Computed values

Calculations on CsK2MnCl5 (space group I4/mcm) with r2SCAN+U+rVV10 shifted to the HSE06 gap yield a static refractive index n(0) of 1.64, an electronic part of the relative permittivity (ε<sub>el</sub>) of 2.70, a real refractive index (589 nm) of 1.66, a static electronic birefringence of 0.016, a birefringence at 589 nm of 0.018 and an Abbe number V<sub>d</sub> of 47.
With CHGNet 0.3.0 (machine-learned potential), we obtain for monoclinic As<sub>2</sub>GeO<sub>8</sub>Sr (space group C2/m, monoclinic) a softest optical mode frequency at q = 0 (negative if unstable) of -69.53 cm⁻¹.
With DFT (r2SCAN), we obtain for the (2-1-13) rhombohedral Ba<sub>2</sub>NdO<sub>6</sub>Sb surface (space group R-3, rhombohedral) a γ<sub>surf</sub> of 1.34 J m-2.
Calculations on cubic AgCo<sub>6</sub>Y<sub>12</sub> (space group Im-3, cubic) with DFT (r2SCAN) yield an incompressibility of 49 GPa.
Calculations on CuPd4O8 (space group R3m) with PBEsol+DMFT yield a largest local d moment surviving at long times in the paramagnet of 1.717 Bohr magnetons and a largest unscreened (instantaneous) d-shell local moment of 1.833 Bohr magnetons.
With r2SCAN+rVV10 with HSE06 band edges, we obtain for InP(110) with a ZnSnP<sub>2</sub>(110) overlayer a band offset VBM(ZnSnP<sub>2</sub>) − VBM(InP) of 0.0482 eV and a band offset CBM(ZnSnP<sub>2</sub>) − CBM(InP) of 0.383 eV.
Calculations on monoclinic AsSc<sub>3</sub>Se<sub>2</sub> (space group C2/m, monoclinic) with DFT (r2SCAN) yield a mean Sc Bader volume of 11.4 Å³, a mean As Bader volume of 29.7 Å³ and a mean Se Bader volume of 29.6 Å³.
As measured, LiMnO2 (Pmmn) has an ordered moment of 3.69 μB (for Mn, 11 K, neutron powder diffraction). Calculations on layered lithium manganese dioxide with MS-PBEl (remark: not the ground state) yield a highest spin moment of any atom of 3.657 Bohr magnetons.
With r2SCAN with HSE06 band edges, we obtain for a native Sc interstitial (Sc<sub>i</sub>) in orthorhombic scandium sesquiselenide (space group Fddd, orthorhombic) (remark: further charges may be stable) a (3+/2+) triple donor level above the valence band of 1.32 eV, a (3+/2+) triple donor level below the conduction band of 0.14 eV, a (2+/1+) double donor level above the valence band of 1.40 eV, a (2+/1+) double donor level below the conduction band of 0.06 eV, a (1+/0) donor level above the valence band of 1.44 eV and a (1+/0) donor level below the conduction band of 0.02 eV.
Calculations on the (010) surface of RhSi (space group Pnma) with DFT (r2SCAN) yield a γ<sub>surf</sub> of 1.88 J m-2.
Calculations on monoclinic Cl<sub>3</sub>Cs<sub>2</sub>FKRb (space group Pm, monoclinic) with DFT (r2SCAN) yield a highest Γ-point phonon frequency of the simulation cell of 172.6 cm⁻¹ and a mixing energy relative to Cs<sub>2</sub>RbKF<sub>4</sub> and Cs<sub>2</sub>RbKCl<sub>4</sub> in the P2/m structure of 41.31 meV per atom.
With PET-OMat-S+D3(BJ) (machine-learned potential), we obtain for YInO3 (space group Pnma) (+1.6% biaxial strain in the (010) plane) an elastic strain energy of 4.598 meV per atom and a mean biaxial stress (tension positive) of 3.401 GPa.
Calculations on LiGaSiF6 (space group P312) with DFT (r2SCAN) yield an energy above the convex hull of 73 meV per atom, an energy of cohesion of 4.58 eV per atom and a mass per unit volume of 3.00 g cm⁻³.
Calculations on tetragonal BaCuGaGe<sub>2</sub> (space group I-4m2, tetragonal) with DFT (r2SCAN) yield a DOS within ~0.2 eV of E<sub>F</sub> of 0.233 states/eV per atom, a polarization-averaged intraband plasma energy of 3.007 eV, an in-plane Drude plasma frequency of 3.176 eV, an intraband plasma frequency ω<sub>p</sub> (E ∥ c) of 2.637 eV, a directionally averaged resistivity–mean free path product of 37.55 10⁻¹⁶ Ω m² and a resistivity–mean free path product in the basal plane of 34.77 10⁻¹⁶ Ω m².
With r2SCAN+rVV10, we obtain for trigonal O<sub>30</sub>Ti<sub>7</sub>W<sub>6</sub> (space group P3, trigonal) a calculated band gap of 0.00 eV.
With r2SCAN+rVV10 with HSE06 band edges, we obtain for a LaS(100) contact on As<sub>2</sub>S<sub>3</sub>(010) (remark: this method failed a lab check: a barrier's change between two metals on one substrate) an electron injection barrier of 1.58 eV and a hole injection barrier of 1.12 eV.
With DFT (r2SCAN), we obtain for orthorhombic Cd<sub>3</sub>In<sub>3</sub>Sc<sub>2</sub> (space group Pmmm, orthorhombic) a shear modulus of 39 GPa and a tensile modulus of 98 GPa.
Calculations on monoclinic Al<sub>4</sub>N<sub>3</sub>P (space group Pm, monoclinic) (+1.5% (001) biaxial strain) with TPSS yield a calculated band gap of 0.66 eV.
Calculations on neutral H in an interstitial position (H<sub>i</sub>) in monoclinic ordered GaP<sub>0.75</sub>As<sub>0.25</sub> (space group Cc, monoclinic) (pure-element reservoirs, 32-atom supercell) with DFT (PBEsol) yield an E<sub>form</sub> of 1.77 eV.
With hybrid DFT (HSE06), we obtain for a F–N defect pair (F<sub>O</sub>–N<sub>O</sub>) in rhombohedral lanthanum aluminium oxide a pair binding energy (neutral pair from neutral constituents, > 0 is attractive) of 3.60 eV.
With DFT (r2SCAN), we obtain for face-centered cubic gold (+1.5% [111] uniaxial strain, lateral dimensions fixed) an average nearest-neighbour interatomic distance of 2.916 angstrom, a shortest bond length from Au to its first coordination sphere of 2.916 angstrom and a longest Au bond length in the first coordination shell of 2.945 angstrom.
Calculations on hexagonal In<sub>3</sub>PdPt<sub>2</sub>Y<sub>3</sub> (space group P-62m, hexagonal) with PBEsol + SOC yield a Δ<sub>SC</sub> of 0.050 meV, a λ<sub>L</sub> of 66 nm, a superconducting coherence length of 1200 nm, a Sommerfeld constant γ including the electron-phonon factor (1 + λ) of 20 mJ/(K² mol of formula units), a N_↑(E<sub>F</sub>) + N_↓(E<sub>F</sub>) of 0.67 per eV per atom and an ω<sub>p</sub> of 3.6 eV.
Calculations on monoclinic AgGa<sub>3</sub>Zr<sub>2</sub> (space group Cm, monoclinic) with DFT (r2SCAN) yield a CIE L* of 75, an a* of 1, a CIE 1976 b* coordinate of 0.00 and a chroma (C*<sub>ab</sub>) of 1.
With G0W0 with spin-orbit coupling, we obtain for orthorhombic O<sub>5</sub>Sc<sub>2</sub>Zr (space group Pnma, orthorhombic) a calculated band gap of 4.92 eV.